Simulation summary

Al4CO4 (space group Cmc21) by r²SCAN -> heat of formation -2.57 eV/atom; vs measured: formation enthalpy -2303 kJ/mol, or -2.652 eV/atom (powder, 298.15 K, vapour pressure measurements)
SnGe2TeSe2 (space group Cmc21) by r2SCAN+rVV10 -> ΔE_hull 86 meV per atom, crystal binding energy relative to isolated atoms 3.43 eV/atom, volumetric mass density 5.52 g/cc, heat of formation with spin-orbit effects included -0.171 eV/atom
PtSeSn (space group Pca2_1), at T = 600 K by r²SCAN -> a-axis phonon thermal conductivity κ_ph 4.8 W/m·K, lattice thermal conductivity along the b axis 4.1 W/m·K, lattice thermal conductivity along the c axis 5.3 W/m·K
SiS2-type BeBr2 by LDA -> a 5.363 Å, lattice parameter b 10.039 Å, c lattice constant 5.429 Å; vs measured: a = 5.569, b = 10.405, c = 5.543 Å (diffraction, on the paper's own axes)
AlHfRh2 (space group P4/mmm) by r²SCAN -> unscreened free-electron (Drude) plasma energy 4.68 eV, smallest eigenvalue of the unscreened plasma frequency tensor 2.33 eV, lowest plasmon frequency 16.99 eV, −ε_1/ε_2 at 633 nm 0.03, solar absorptance of an opaque sample 48 %, visible light transmittance of a 10 nm film 37 %
TlReOBr4 (space group C2/m) by r2SCAN+rVV10 -> bulk interlayer spacing 6.19 Å, closest atomic contact between neighboring layers 3.67 Å
Zr2SnC MAX phase (space group P63/mmc) by rVV10 -> volume per atom 18.5 Å3/atom
ferroelectric orthorhombic HfO2, defect pair of a Hf-site vacancy and interstitial H by HSE06 -> metastable (-/2-) CTL above the VBM 1.98 eV, metastable (-/2-) CTL below the CBM 4.11 eV, metastable (2-/3-) CTL above the VBM 1.42 eV, metastable (2-/3-) CTL below the CBM 4.66 eV
F3In (space group Im-3) by r²SCAN -> volume per atom 16.1 Å3/atom; vs measured: F3In (R-3c): volume 15.19 Å³/atom (diffraction)
Ba2HfO4 (space group Pbam) by r²SCAN -> hole effective mass along the a axis 2.2 m0, b-axis hole effective mass 2.2 m0, hole effective mass along the c axis 2.3 m0
ZrO2 (space group P42/nmc), Rh on Zr's site by DD-RSH-CAM (remark: further charges may be stable) -> ZPL energy for electron capture by the 0 charge state 3.89 eV, d_FC (electron capture, initial charge state 0) 0.99 eV, average vibrational quantum for electron capture by a centre of charge 0 80 meV, lower bound on the Huang–Rhys factor S for electron capture in charge state 0 12.3, classical electron capture barrier for charge state 0 2.11 eV, photoluminescence peak energy for radiative recombination of a conduction-band electron with the defect in charge state 0 2.90 eV
Cu3VTe2Se2 (space group Cmm2), holes by r2SCAN + SOC (remark: The undoped crystal's own electrons and holes change the coefficient by 10 μV/K or more up to 10¹⁸ per cm³ at 600 K and up to 10¹⁹ at 900 K, and the second set's often at heavier doping and lower temperature too. Those values hang on the gap, and on giving electrons and holes the same relaxation time. r2SCAN usually makes a gap too narrow) -> Seebeck coefficient at 300 K and a carrier concentration of 1e+18 cm⁻³ 401 μV/K, Seebeck coefficient at 300 K and a carrier concentration of 1e+19 cm⁻³ 212 μV/K, Seebeck coefficient at 300 K and a carrier concentration of 1e+20 cm⁻³ 83 μV/K, Seebeck coefficient at 300 K and a carrier concentration of 1e+21 cm⁻³ 52 μV/K
Ga2MgSe2Te2 (space group C2) by r2SCAN+rVV10 -> volumetric mass density 4.80 g/cc, crystal binding energy relative to isolated atoms 3.35 eV/atom
Al2IrLaPt (space group P4/nmm) by r²SCAN -> spectral reflectance R(λ) at 450 nm 51 %, spectral reflectance R(λ) at 550 nm 51 %, spectral reflectance R(λ) at 633 nm 56 %, spectral reflectance R(λ) at 650 nm 56 %
melt-quenched amorphous SnO2–ZnO (53 mol% SnO2, 47 mol% ZnO) by r2SCAN+rVV10 (remark: a learned potential made the glass; this method failed its lab check; its conductivities tend to be low) -> Allen-Feldman thermal conductivity at 300 K 0.800 W/m·K, thermal diffusivity at 300 K 0.312 mm²/s
NaPuBe2H8 (space group P-3) by r²SCAN -> main component V_zz of the EFG tensor at Na -1.58 ×10²¹ V/m², electric field gradient asymmetry η at the sodium nucleus 0.00, absolute value of eQV_zz/h at the sodium nucleus 3.96 MHz, highest pure quadrupole resonance frequency of sodium 1.98 MHz, main component V_zz of the EFG tensor at Be 0.33 ×10²¹ V/m², electric field gradient asymmetry η at the beryllium nucleus 0.00
Al3C6Zr4 (space group P6_3/mmc) by r²SCAN -> incompressibility 209 GPa
LiO3 (space group Imm2), (100)-oriented surface, 6.8 Å thick by HSE06 -> density of states N(E) averaged over approximately E_F ± 0.2 eV 0.298 states/eV per atom
Ge2Nb (space group P6_222), (11-21)-oriented surface by r²SCAN -> surface energy 1.49 J/m2
D022 NbAl3 (space group I4/mmm) by MACE-MPA-0 (machine-learned potential) -> lowest zone-centre optic mode frequency (negative when imaginary) 188.5 cm-1
La0.75Y0.25AgSb2 (space group P4/nmm), random alloy by r2SCAN+rVV10 -> volume per atom 25.9 Å3/atom
Ca8GaMg2 (space group C2/m) by r²SCAN -> volume magnetization μ_0M 0.013 T, spin polarisation at the Fermi level -11 %
K2Na3InCl6 (space group C2/m) by r2SCAN+rVV10 -> hole effective mass at 14° from the c axis 1.0 m0, effective hole mass along a direction tilted 14° from the normal to the b–c plane 2.6 m0, b-axis hole effective mass 5.6 m0
L12 NbRu3 by r²SCAN -> incompressibility 288 GPa
Al5InP6 (space group C222), neutral In antisite on the P site (next to 4 Al), 24-atom supercell, elemental reference states by revTPSS (remark: doubtful: it includes the strain energy of another functional's geometry) -> ΔE_f 4.17 eV
Mg5PdIn4 (space group P4/mmm) by r²SCAN -> imaginary part of the interband dielectric function at 0.5 eV 89, imaginary part of the interband dielectric function at 0.75 eV 42, imaginary part of the interband dielectric function at 1 eV 48, imaginary part of the interband dielectric function at 1.25 eV 55, imaginary part of the interband dielectric function at 1.5 eV 25, imaginary part of the interband dielectric function at 2 eV 16
rutile GeO2 (space group P42/mnm) by r²SCAN -> germanium 4s occupation number per atom 0.6, occupied Ge 4s band centre relative to the VBM -8.55 eV, germanium 4p occupation number per atom 1.0, occupied Ge 4p band centre relative to the VBM -5.33 eV, oxygen 2p occupation number per atom 5.0, occupied O 2p band centre relative to the VBM -3.41 eV
C6H8MnO4S2 (space group P2_12_12) by r2SCAN+rVV10 -> elastic constant C11 24.6 GPa, elastic constant C12 24.4 GPa, elastic constant C13 12.7 GPa, elastic constant C22 73.2 GPa, elastic constant C23 19.5 GPa, elastic constant C33 41.1 GPa
melt-quenched amorphous Si36C26N26H12 (mass density 2.905 g cm⁻³) by r2SCAN+rVV10 (remark: a learned potential made the glass) -> E 279.113 GPa, average coordination number 3.674, average nearest-neighbor bond length 1.787 Å, formation energy relative to the pure elements -0.373 eV/atom, scalar pressure 1.795 GPa
MgZn2CrN4 (space group Pmn21) by r²SCAN (remark: without LO-TO splitting) -> highest phonon wavenumber at q = 0 (without LO–TO splitting) 854 cm-1
BaSi7N10 (space group Pc) by r²SCAN -> ferroelectric switching barrier (upper bound) 274 meV per atom, upper bound to the double-well depth of the polar distortion 228 meV per atom, upper bound on the theoretical polarization switching field 121 MV/cm, energy difference ΔE (non-polar reference minus polar structure) 241 meV per atom
Cu2GePd3 (space group Cmmm), uniaxial [010] strain of -1% by GGA-PBEsol (remark: without LO-TO splitting) -> highest phonon wavenumber at q = 0 (without LO–TO splitting) 228 cm-1